| Crystal | Symmetry | Case | Theory | Remark | ω_max(Γ) [cm⁻¹] | expt. |
|---|---|---|---|---|---|---|
| Ag2GeMoN4 | I-4 | - | MACE-MPA-0 (machine-learned potential) | without LO-TO splitting | 709 | - |
| InMnSn | P4/nmm, #129 | - | HSE06 | without LO-TO splitting | 174 | - |
| CsAuF₆ | R3̄, #148 | (101̄0) biaxial strain, ε = -3% | r²SCAN+D3(BJ)-ATM | without LO-TO splitting | 628 | unstrained CsAuF6 (R-3): highest zone-centre phonon = 640 cm⁻¹ (powder, infrared absorption) |
| Zr₃PdPtNiAl₃ | P6̄, #174 | - | PBEsol | without LO-TO splitting | 311 | - |